DFT-r2SCAN gives Sc3WB7 (space group Cmcm) a density of states at the Fermi level of 0.11 per eV per atom.

r2SCAN + SOC gives Y₃FeAl₃Ge₂ (space group No. 189) an orbital moment per Fe atom (M ∥ c) of 0.056 μ_B and an orbital moment μ_L of Fe for spins parallel to the a axis of 0.040 μ_B.

DFT-PBEsol gives Pd₃In₂Sn₃ (space group No. 166) a V/N of 19.9 Å³/atom.

PBE0 predicts that a F–vacancy defect pair (Fᵢ–V_Ca) in CaF₂ (space group No. 225) (remark: v_Ca–F_i(-3) may not be converged) has a complex binding energy ((V_Ca–Fᵢ)[3−] from V_Ca[2−] + Fᵢ[−], positive if bound) of -0.78 eV.

DFT-r2SCAN gives cubic Lu₂O₃ (NSP calculation) an enthalpy of formation of -3.86 eV atom⁻¹. Experimentally, Lu2O3 (Ia-3) has a formation enthalpy of -1878.2 kJ/mol (298.15 K).

DFT-r2SCAN gives N on P's site in zinc-blende GaP (space group F-43m) (remark: at or just beyond a band edge in HSE06) a (0/−) thermodynamic transition level above the valence band edge of 1.89 eV. Measurements on GaP (F-43m) find a defect level below the conduction band of 0.01 eV (for N, isoelectronic trap (acceptor-like), N on P site).

DFT-r2SCAN predicts that Rb₇O₃F (space group No. 63) has a modulus of rigidity of 9 GPa and an elastic modulus (E) of 24 GPa.

DFT-r2SCAN gives hexagonal Laves phase GdRu₂ an enthalpy of formation of -0.25 eV atom⁻¹. Measurements on GdRu2 (P63/mmc) find a formation enthalpy of -65.1 kJ/mol (powder, direct synthesis calorimetry).

DFT-r2SCAN predicts that Ti₂TeS₂ (space group No. 11) has a R(450 nm) of 37 %, a R(550 nm) of 36 %, a R(633 nm) of 35 % and a R(650 nm) of 37 %.

r2SCAN+rVV10 predicts that α-GaGeTe (at a temperature of 600 K) has a lattice thermal conductivity of 6.4 W m-1 K-1, a lattice contribution to thermal conductivity in the isotopically pure limit of 6.5 W m-1 K-1, a κ_lat (grain size 100 nm) of 3.8 W m-1 K-1, a lattice component of thermal diffusivity of 4.3 mm²/s, an isochoric heat capacity per unit volume of 1.48 MJ/(m³ K) and a heat-capacity-weighted anharmonic phonon linewidth as a percentage of frequency of 1.3.

r2SCAN+rVV10 predicts that RuTe₂ (space group No. 12) has an exfoliation energy of 25.8 meV/Å², an E_exf of 100 meV atom⁻¹ and an ionisation energy I of the free-standing layer of 4.96 eV.

HSE06 + SOC predicts that free holes in Ba₃SrNb₂O₉ (space group No. 194) has a peak thermoelectric power factor per relaxation time at 300 K of 6.4 ×10¹⁰ W/(m K² s), a peak thermoelectric power factor per relaxation time at 600 K of 13 ×10¹⁰ W/(m K² s) and a peak thermoelectric power factor per relaxation time at 900 K of 18 ×10¹⁰ W/(m K² s).

DFT-r2SCAN gives NaOsF₈ (space group No. 129) a net magnetization of 0.00 Bohr magnetons per atom.

DFT-r2SCAN gives SrAu₆Sn₂ (space group No. 123) a DOS at E_F with SOC of 0.27 per eV per atom.

rVV10 gives a Nb-on-Bi substitution (NbBi) (site 1 of 3) in nevskite (BiSe) (on 1 of 18 sublattice sites) a ΔE_sub of 0.38 eV.

AM05 predicts that CoMoN₂ (space group No. 194) has a theoretical energy band gap of 0.00 eV.

DFT-r2SCAN gives a neutral Ag vacancy in IrAg2Zn3 (space group Cmmm) (site 2a at 0 0 0, Ag-rich) an E_f (unrelaxed) of 1.12 eV and a net magnetic moment change Δμ of 0.0 μ_B.

r2SCAN+rVV10 predicts that the tetragonal MgSiAs₂(100)/cubic K₂PdCl₆(111) interface has a work per unit area to separate the interface into two free surfaces of 1.12 J m-2, a shortest film–substrate distance of 2.10 Å and an interfacial dipole of -1.05 eV.

DFT-PBEsol predicts that CoSi (space group No. 62) has a minimum optical phonon frequency ω_min at the Γ point (imaginary modes negative) of 143.4 cm^-1.

r2SCAN+rVV10 predicts that amorphous Al52Si30Y18 oxynitride with 13% N (remark: a learned potential made the glass; this method failed its lab check; its conductivities tend to be low) has an Allen–Feldman thermal conductivity κ_AF at T = 100 K of 0.455 W m-1 K-1, an Allen–Feldman thermal conductivity κ_AF at T = 150 K of 0.671 W m-1 K-1, an Allen–Feldman thermal conductivity κ_AF at T = 200 K of 0.830 W m-1 K-1, an Allen–Feldman thermal conductivity κ_AF at T = 250 K of 0.946 W m-1 K-1, an Allen–Feldman thermal conductivity κ_AF at T = 400 K of 1.14 W m-1 K-1 and an Allen–Feldman thermal conductivity κ_AF at T = 500 K of 1.21 W m-1 K-1.

r2SCAN+rVV10 shifted to the HSE06 gap gives γ-InSe (space group No. 160) a theoretical onset–gap separation (E_onset − E_gap) of 0.09 eV, a direct optical absorption onset E_onset at 10 μm⁻¹ of 3.14 eV, an α_dir(589 nm) of 2.6 per μm and an ideal solar conversion efficiency of a 0.5 micron thick PV cell without phonon-assisted absorption of 27.6 %.

DFT-r2SCAN gives Y2Ir2Al3 (space group C2/m) a bulk modulus B_0 of 117 GPa.

r2SCAN+rVV10 gives K₃GaBi₂ (space group No. 72) a V_zz at the Ga nucleus of 0.72 ×10²¹ V/m², a Ga quadrupolar asymmetry parameter η_Q of 0.49, a magnitude of the Ga quadrupole coupling constant of 2.96 MHz, a highest nuclear quadrupole resonance frequency of gallium of 1.54 MHz, a V_zz at the Bi nucleus of -55.2 ×10²¹ V/m² and a Bi quadrupolar asymmetry parameter η_Q of 0.42.

DFT-r2SCAN gives K₃PtO₄ (space group No. 12) a maximum magnetic moment on an individual atom of 0.86 μ_B, a saturation magnetization of 0.00 T and an energy of the lowest non-ferromagnetic order relative to the ferromagnetic state of -8 meV per magnetic atom.

GW (G0W0@r2SCAN) predicts that MgSc₂S₄ (space group No. 227) has a theoretical energy band gap of 3.38 eV. Measurements on it find a band gap of 3.0 eV (powder, 300 K, optical).

Meep, on r2SCAN with the gap of VASP's r2SCAN predicts that inverse perovskite Ca₃SnO (gap: own, wavelength: 365, period: 100, width: 30, height: 150) has a WGP ER (λ = 365 nm) of 29.7 dB and a transmission of the wire grid at 365 nm of 65 %.

r2SCAN + SOC gives electrons in Hf3GeO8 (space group I-42m) a S at carrier concentration 1e+18 cm⁻³ and T = 600 K of -774 μV K⁻¹, a S at carrier concentration 1e+19 cm⁻³ and T = 600 K of -576 μV K⁻¹, a S at carrier concentration 1e+20 cm⁻³ and T = 600 K of -379 μV K⁻¹ and a S at carrier concentration 1e+21 cm⁻³ and T = 600 K of -192 μV K⁻¹.

r2SCAN+rVV10 predicts that RbLiAg2Te2 (space group C2/m) has a b-axis hole mass m_h,b of 0.21 m₀, a hole effective mass m_h* at 21° from the (001) normal of 2.1 m₀ and a [101̄] hole mass of 6.0 m₀.

r2SCAN+U gives Cr₂V₄O₁₃ (space group No. 14) an enthalpy of formation of -2.36 eV atom⁻¹.

DFT-r2SCAN gives LaMnN₃ (space group No. 2) an average spin moment per Mn atom including induced moments of 2.51 μ_B.

r2SCAN shifted to the HSE06 gap gives CeIrH₄ (space group No. 15) a refractive index at 589 nm for light polarized at 32° to a of 2.78, an index of refraction at 589 nm for light polarized almost perpendicular to the ac-plane of 2.81 and a refractive index at 589 nm at 16° to the c axis of 3.08.

DFT-r2SCAN gives Ag₁₆Cd₈PdSi₇O₃₂ (space group No. 1) a V/N of 13.4 Å³/atom.